Task: estimate the r²SCAN+rVV10 result for C17H16O3S (space group P-1).
Answer: formation energy relative to the convex hull 186 meV/atom, cohesive energy (E_coh) 5.03 eV/atom and mass per unit volume 1.48 g/cc

Task: estimate the hybrid DFT (HSE06) result for FeIr2Al3 (space group P4/mmm) (remark: doubtful: it includes the strain energy of another functional's geometry).
Answer: heat of formation -0.79 eV/atom

Q: What does PET-OMat-S (machine-learned potential) give for Ba2N2I (space group C2/c)?
A: The average volume per atom is 28.2 Å3/atom.

Q: What does r²SCAN+SOC give for MgAgSb (space group F-43m)?
A: The calculated band gap E_g is 0.00 eV.
Measurements on MgAgSb (I-4c2) find a band gap of 0.16 eV (estimate from experiment).